ScCrO3 [Pnma] by r2SCAN+U → Neel temperature 49 K, mean field temperature 70 K, Curie Weiss temperature -47 K, magnon bandwidth 14 meV, fastest magnon speed 3.9 km/s, slowest magnon speed 2.8 km/s; vs experiment: Néel temperature 73 K (by magnetic susceptibility and heat capacity)
CrP₂Se₇Tl [C2] by r2SCAN+rVV10 → Neel temperature 12 K, mean field temperature 22 K, Curie Weiss temperature -25 K, magnon bandwidth 5.7 meV, fastest magnon speed 3.1 km/s
AgCa₂IrO₆ [P1] by r²SCAN → Neel temperature 245 K, mean field temperature 353 K, Curie Weiss temperature 85 K, magnon bandwidth 346 meV, fastest magnon speed 26 km/s, slowest magnon speed 8.9 km/s
CoO₆TeZn₂ [C2/c] by r2SCAN+U → Neel temperature 5.7 K, mean field temperature 16 K, Curie Weiss temperature 14 K, magnon bandwidth 5.5 meV, fastest magnon speed 0.30 km/s, slowest magnon speed 0.14 km/s
hematophanite-type BrFe₃O₈Pb₄ by r²SCAN → Neel temperature 582 K, mean field temperature 1030 K, Curie Weiss temperature -1040 K, magnon bandwidth 123 meV, fastest magnon speed 39 km/s, slowest magnon speed 6.2 km/s
CrLiP₂S₇ [C2] by r2SCAN+rVV10 → Neel temperature 6.5 K, mean field temperature 13 K, Curie Weiss temperature -22 K, magnon bandwidth 3.0 meV, fastest magnon speed 2.1 km/s, slowest magnon speed 0.38 km/s
Cl₆MnTl₄ [P4/mnc] by r2SCAN+U+rVV10 → Neel temperature 0.72 K, mean field temperature 1.1 K, Curie Weiss temperature -2.6 K, magnon bandwidth 0.16 meV, fastest magnon speed 0.095 km/s, slowest magnon speed 0.06 km/s
FeAl2SnO6 [P1] by r2SCAN+U → Neel temperature 1.6 K, mean field temperature 3.5 K, Curie Weiss temperature -2.6 K, magnon bandwidth 0.50 meV, fastest magnon speed 0.32 km/s, slowest magnon speed 0.06 km/s
Cl₆CuKMo [C2/c] by r2SCAN+U+rVV10 → Neel temperature 35 K, mean field temperature 141 K, Curie Weiss temperature -77 K, magnon bandwidth 74 meV, fastest magnon speed 8.4 km/s, slowest magnon speed 0.60 km/s
F₄PdRb [C2/c] by r²SCAN → Neel temperature 66 K, mean field temperature 178 K, Curie Weiss temperature -206 K, magnon bandwidth 99 meV, fastest magnon speed 36 km/s
K₂MoO₆Pa [I4/mmm] by r²SCAN → Neel temperature 56 K, mean field temperature 129 K, Curie Weiss temperature -112 K
3R-tantalum diselenide by r²SCAN → Neel temperature 187 K